Simulation summary

Task: estimate the r2SCAN meta-GGA result for MgSiO₃ ilmenite (+3% equibiaxial strain in (112̄0), other strain components zero).
Answer: theoretical smallest direct gap 6.448 eV
Experimentally, unstrained MgSiO3 (enstatite, Pbca) has a band gap of 8.8 eV (300 K, normal-incidence specular reflectance).

Q: What does r2SCAN+SOC give for CuCrV₄O₁₂ in C2, monoclinic?
A: The Cu orbital moment for magnetization along the b axis is 0.003 μB and the Cr orbital moment for magnetization along the b axis is -0.030 μB.

Q: What does r2SCAN+rVV10 give for In2Sn2Bi in I4/mmm?
A: The wavelength at the reflectance minimum is 690 nm and the dip reflectance is 78 %.

Task: estimate the r2SCAN meta-GGA result for HfGeO₄ in I4₁/amd, tetragonal.
Answer: atomic volume 11.6 Å³ per atom
In the lab, HfGeO4 (I41/a) shows a volume of 10.34 Å³/atom (diffraction).

Q: What does r2SCAN meta-GGA give for TaNb₁₄In in P4/mmm, tetragonal?
A: The mean imaginary part of the interband dielectric function from 800 to 2500 nm is 58.

Task: estimate the HSE06+SOC result for LaAs₂P₃ in P2₁/m, monoclinic.
Answer: intrinsic thermopower at 600 K 0 μV/K

Task: estimate the r2SCAN+rVV10 result for amorphous Ti₀.₅Hf₀.₂₅La₀.₂₅O₁.₈₇₅ (remark: a learned potential made the glass).
Answer: harmonic specific heat at 100 K 0.169 J/(g K), harmonic specific heat at 150 K 0.255 J/(g K), harmonic specific heat at 200 K 0.322 J/(g K), harmonic specific heat at 250 K 0.372 J/(g K), harmonic specific heat at 300 K 0.408 J/(g K) and harmonic specific heat at 400 K 0.454 J/(g K)

Task: estimate the rev-vdW-DF2 result for MoS₂ in P4₂/nmc, tetragonal.
Answer: crystal density 3.80 g/cm³, ΔE vs. competing phases 684 meV/atom and Fermi-level density of states 0.83 per eV per atom
In the lab, MoS2 (hexagonal, molybdenite, P63/mmc) shows a density of 5.06 g/cm³ (288 K).

Task: estimate the DFT-LDA result for CsCl-type OsAl.
Answer: atomic volume 13.1 Å³ per atom

Task: estimate the HSE06+BSE result for ZrO2 in C2/m.
Answer: ground-state direct-exciton binding energy 0.957 eV, lowest bright exciton energy 5.358 eV and refractive index n at 589 nm with electron-hole interaction 2.070
As measured, ZrO2 (phase not stated) has a refractive index of 2.2 (mean index).

Q: What does SevenNet-0 (machine-learned potential) give for Ti₂CoRuSi₂ in R3m, rhombohedral (remark: doubtful: it relaxed to a cell whose proportions differ from the given one's by over 8%)?
A: The single-crystal elastic constant C44 is 19.43 GPa, the Hill-averaged Poisson ratio is 0.392, the longitudinal sound speed in the polycrystalline material is 6.070 km/s, the speed of sound (shear waves, polycrystal) is 2.556 km/s and the Debye temperature (elastic) is 356.7 K.

Q: What does r2SCAN meta-GGA give for Ti₄PdCu in P2/m, monoclinic?
A: The electronic density of states near the Fermi level (within about 0.4 eV) is 0.667 states/eV per atom.